Calculated properties

Within optPBE-vdW, Al4AsBi3 in R3m, #160 is found to have a heat of formation of -0.09 eV/atom.
MoMn2Ge in Fm-3m, #225 (without spin polarization) was studied in DFT (r2SCAN), where its heat of formation equals 0.13 eV/atom.
Ru2YAs2 in I4/mmm, #139 was studied in DFT (r2SCAN), where its heat of formation equals -0.79 eV/atom.
Within DFT (r2SCAN), AlNaCs2Br6 in Fm-3m, #225 is found to have a heat of formation of -1.83 eV/atom.
Within rev-vdW-DF2, barium sulphate in Pnma, #62 is found to have a heat of formation of -2.37 eV/atom. Experimentally, BaSO4 (Pnma) has a formation enthalpy of -1473 kJ/mol (barite, 298 K).
MoSn3S5Se3 in Cm was studied in SevenNet-0 (machine-learned potential), where its heat of formation equals -0.44 eV/atom.
Within r²SCAN+rVV10, RbBeP in Pnma is found to have a heat of formation of -0.59 eV/atom.
CdLiCsO2 in P3m1, #156 was studied in DFT (r2SCAN), where its heat of formation equals -1.41 eV/atom.
cubic perovskite lead metastannate in Pm-3m, #221 was studied in SevenNet-l3i5 (machine-learned potential), where its heat of formation equals -1.35 eV/atom.
LiAlTe2 in I-42d was studied in r²SCAN+rVV10, where its heat of formation equals -0.83 eV/atom.
Cd(C2H6OS)2(SCN)2 in P-1, #2 was studied in r²SCAN+rVV10, where its heat of formation equals -0.22 eV/atom.
Zn6MgSe6Te in R3m, #160 was studied in PET-OMat-S+D3(BJ) (machine-learned potential), where its heat of formation equals -0.65 eV/atom.
V4C3 in Cmmm was studied in revTPSS, where its heat of formation equals -0.58 eV/atom.
Zn2F3I in Cm was studied in vdW-DF3-opt1, where its heat of formation equals -1.80 eV/atom.
Rh5SrAs2 in Immm, #71 was studied in DFT (r2SCAN), where its heat of formation equals -0.56 eV/atom.
Within DFT (r2SCAN), Nd5As2O10Cl in C2/m is found to have a heat of formation of -3.05 eV/atom.
Ba2CuTeO6 in C2/m was studied in r²SCAN+U, where its heat of formation equals -2.10 eV/atom.
ordered NiIn0.5Al0.5 in P63/mmc, #194 was studied in DFT (r2SCAN), where its heat of formation equals -0.36 eV/atom.
Sn3NiFe2 in Cmmm, #65 was studied in PET-OMat-S (machine-learned potential), where its heat of formation equals -0.05 eV/atom.
Within r²SCAN+rVV10, B2 rhodium aluminide in Pm-3m, #221 is found to have a heat of formation of -1.15 eV/atom. In experiments on RhAl (Pm-3m), the formation enthalpy is -212.7 kJ/mol (powder, direct synthesis calorimetry).
Within DFT (r2SCAN), GaPtNi6 in Fm-3m, #225 is found to have a heat of formation of -0.18 eV/atom.
RuCuO3 in P1, #1 was studied in DFT (r2SCAN), where its heat of formation equals -0.98 eV/atom.
Within BEEF-vdW, LaAg4Ba in F-43m, #216 is found to have a heat of formation of -0.15 eV/atom.
Pt8PdRu2 in C2/m, #12 was studied in DFT (r2SCAN), where its heat of formation equals -0.01 eV/atom.